| Compound | Space group | Functional | Mean atomic volume at T = 300 K (r²SCAN, lattice vibrations included) [Å3/atom] | experiment |
|---|---|---|---|---|
| Pd2Si | P-62m | r²SCAN, at 300 K with vibrations | 14.32 | volume = 13.94 Å³/atom (diffraction) |
| La2Hf2O7 pyrochlore | - | r²SCAN, at 300 K with vibrations | 14.37 | - |
| CaAl4O7 (calcium aluminum oxide) | C2/c | r²SCAN, at 300 K with vibrations | 12.51 | volume = 12.43 Å³/atom (diffraction) |